InMnVBr6 (P312)
functional: PBEsol
bulk modulus: 18 GPa

zinc-blende CdS
functional: r²SCAN+D3
bulk modulus: 63 GPa
experiment: CdS (greenockite, P63mc): bulk modulus = 62.7 GPa (single crystal, 298 K, adiabatic)

tongbaite (Cr3C2)
functional: r2SCAN
bulk modulus: 233 GPa
experiment: bulk modulus = 292 GPa (powder, synchrotron XRD in a diamond anvil cell to 44.5 GPa)

FeVSbO6 (P42nm)
functional: r²SCAN+U
bulk modulus: 226 GPa

Zn4Ga2O7 (P63/mmc)
functional: r2SCAN
bulk modulus: 173 GPa

PbAg2Se2 (P-3m1)
functional: PBEsol
bulk modulus: 62 GPa

ZrMn6AlSn5 (P-6m2)
functional: r2SCAN
bulk modulus: 72 GPa

Ag24PdP7Te32 (P1)
functional: r²SCAN+rVV10
bulk modulus: 36 GPa

SrMgSb (I4/mmm)
functional: HSE06
bulk modulus: 40 GPa

BaY2NiO5 (Immm)
functional: r²SCAN+U
bulk modulus: 144 GPa

CuAuCdGeTe4 (I-4)
functional: PET-OMAD-S (machine-learned potential)
bulk modulus: 51 GPa

CoPtO2 (R-3m)
functional: r²SCAN+U
bulk modulus: 262 GPa

YNiAl5 (P4/mmm)
functional: MACE-MPA-0 (machine-learned potential)
bulk modulus: 99 GPa

Ba8Pt3Ag2 (C2/m)
functional: r2SCAN
bulk modulus: 20 GPa

C6H12N2O5S (P-1)
functional: r²SCAN+rVV10
bulk modulus: 22 GPa

Ge2Si2O7 (C2/c)
functional: r2SCAN
bulk modulus: 105 GPa

CuFeRh4Se8 (F-43m)
functional: r2SCAN
bulk modulus: 96 GPa

Ni7Pt3 (Pmm2)
functional: r2SCAN
bulk modulus: 222 GPa

Ba2NiRhZn6 (R-3m)
functional: r2SCAN
bulk modulus: 58 GPa

Pd5AgSi (P4/mmm)
functional: r2SCAN
bulk modulus: 163 GPa

CdIn4I6 (P4/mnc)
functional: r²SCAN+rVV10
bulk modulus: 19 GPa

Hf2CoCu (P4/mmm)
functional: r2SCAN
bulk modulus: 142 GPa

Ti3Te (Pm-3n)
functional: r2SCAN
bulk modulus: 125 GPa

Zn2Sn2Sb3N (C2)
functional: r2SCAN
bulk modulus: 60 GPa